Simulation summary

crystal  space group  system  theory  remark  result  lab value
KNpO2(NO3)3  No. 15  -  r2SCAN+U  -  mean K Bader volume 21.0 Å3; mean Np Bader volume 14.5 Å3; mean N Bader volume 6.1 Å3; mean O Bader volume 15.7 Å3  -
europium aluminium borate  No. 5  -  DFT-r2SCAN  -  B/G ratio 3.03; longitudinal wave speed cL 8.16 km s⁻¹; transverse sound velocity 3.91 km s⁻¹; mean sound velocity vm 4.39 km s⁻¹; Debye temp. 627 K; κL,min 2.0 W m⁻¹ K⁻¹  -
polonium  No. 221  -  DFT-r2SCAN  -  average volume per atom 37.1 Å³ per atom  volume = 37.43 Å³/atom (283 K, diffraction)
TeSe  P1  Br on Se's site, site 1a at 0.5 0.23 0.68  r2SCAN+rVV10 with HSE06 band edges  further charges may be stable  photoluminescence linewidth at 300 K for recombination of a valence-band hole with the defect in charge state 0 0.32 eV  -
MgGe2  No. 166  -  DFT (LDA)  -  elastic Debye temperature θD 298.4 K  -
Bi2O2S  Pnnm  -0.5% uniaxial strain along [001]  PET-MAD-S 1.6 (machine-learned potential)  -  softest optical mode frequency at q = 0 (negative if unstable) 16.17 cm⁻¹  -
CuAlS2  P-4m2  -  DFT-r2SCAN  signs depend on the cell's orientation  piezoelectric modulus e15 -0.08 C m⁻²; piezoelectric modulus e31 -0.12 C m⁻²  -
PbI2  P63/mmc  temperature: 600, bands: hse06, carriers: holes, doping: 19  AMSET without the carriers' screening of phonons (r2SCAN's bands fitted to HSE06's, with spin-orbit coupling)  -  p-type carrier mobility at 600 K computed with AMSET 2 cm²/Vs; hole drift mobility along the second-best axis at T = 600 K from AMSET 2 cm²/Vs; POP share of the total hole scattering rate at 600 K (pure crystal) 92 %; polar optical phonon scattering rate of holes in the pure crystal at 600 K 522.3 per ps; μp from AMSET at 600 K and 10¹⁹ holes/cm³ 2 cm²/Vs; p-type conductivity at p = 10¹⁹ cm⁻³ and 600 K (AMSET) 3 S/cm  -
Ti3Ni3Pt2  No. 47  -  DFT-r2SCAN  -  total spin moment (SOC included) 1.67 μB per formula unit  -
cubic gallium monoarsenide  -  S(As)–S(As) center  DFT-HSE06  the host may rearrange around S_As–S_As(0)  metastable (0/+1) charge transition level above the VBM 0.69 eV; metastable (0/+1) charge transition level below the CBM 0.66 eV  -
Fe3Pd2Pt4Ni3  No. 10  -  PET-OMat-S (machine-learned potential)  -  G_VRH 86.58 GPa; Hill-averaged Young's modulus 212.2 GPa; polycrystalline Poisson's ratio ν (Hill average) 0.225; longitudinal sound velocity vl (polycrystalline) 4.240 km s⁻¹; polycrystalline transverse sound velocity 2.524 km s⁻¹; elastic Debye temperature θD 348.4 K  -
ErMoO4F  No. 14  -  DFT-r2SCAN  -  mean onsite force constant of the erbium atoms 224 N/m; mean onsite force constant of the molybdenum atoms 945 N/m; mean onsite force constant of the oxygen atoms 267 N/m; mean onsite force constant of the fluorine atoms 110 N/m  -
Pd3Au  No. 44  -  DFT-r2SCAN  -  perceptual lightness L* 83; CIELAB a* (+ red, − green) 0.00; colour coordinate b* 3; C* value in CIELAB color space 3  -
Ta2Ru3Sn2  No. 160  at a temperature of 600 K  DFT-r2SCAN  -  wavenumber below which modes carry 50% of the heat in a polycrystal with 100 nm grains 81 cm⁻¹; wavenumber below which modes carry 90% of the heat in a polycrystal with 100 nm grains 167 cm⁻¹  -
TiMnRuSb  No. 216  -  DFT-r2SCAN  -  maximum longitudinal piezoelectric modulus e 0.24 C m⁻²; maximum longitudinal piezoelectric strain constant 1.1 pC/N; largest shear piezoelectric modulus d 1.8 pC/N; unsigned hydrostatic piezo coefficient dh 0.0 pC/N; largest longitudinal open-circuit electric field per unit uniaxial stress 2.1 mV m/N; maximum thickness-mode electromechanical coupling coefficient k_t² 0.0 %  -
Ca2IrZn7  P-4m2  -  DFT-r2SCAN  -  volume-normalized absorption cross section of a small nanosphere in water (400–700 nm) 23 μm²/μm³; volume-normalized absorption cross section of a small nanosphere in water (700–1350 nm) 2.7 μm²/μm³  -
Ca2BiTaO6  C2/m  -  HSE06@PBE  -  calculated bandgap 3.51 eV  -
NaMnAs  P4/nmm  -  TASK  not the ground state  N(E) within ~0.2 eV of EF 0.384 states/eV per atom; electron spin polarization in an energy window around EF -37.95 %; maximum atom-resolved spin moment 3.896 μB  ordered moment = 4.01 μB (for Mn, at 14 K, by neutron diffraction)
boron nitride  No. 216  -  HSE06@PBE  -  calculated widest band gap in the vicinity of the Fermi level 5.867 eV; calculated E_gap (HOMO-LUMO) 5.867 eV  band gap = 6.5 eV (cubic)
KYGeCl6  No. 163  -  r2SCAN+rVV10  -  average volume per atom 29.8 Å³ per atom  -
Ba2Zr7O16  No. 148  conduction electrons  HSE06 with spin–orbit coupling  -  600 K Seebeck coefficient when doped to 1e+18 carriers per cubic centimeter -716 uV/K; 600 K Seebeck coefficient when doped to 1e+19 carriers per cubic centimeter -518 uV/K; 600 K Seebeck coefficient when doped to 1e+20 carriers per cubic centimeter -319 uV/K; 600 K Seebeck coefficient when doped to 1e+21 carriers per cubic centimeter -119 uV/K  -
HgP2  No. 194  (0001) in-plane biaxial strain of +1%  rev-vdW-DF2  -  strain energy per atom 1.699 meV atom⁻¹; average in-plane stress (tensile positive) 1.193 GPa  -
Fe2Pd3Zn  P4/mmm  -  SevenNet-l3i5 (machine-learned potential)  without LO-TO splitting  highest optical phonon frequency at Γ 346 cm⁻¹  -
monoclinic Ba2BiSbO6  -  under uniaxial strain of +2% in the [100] direction  DFT-HSE06  -  calculated bandgap 2.71 eV  -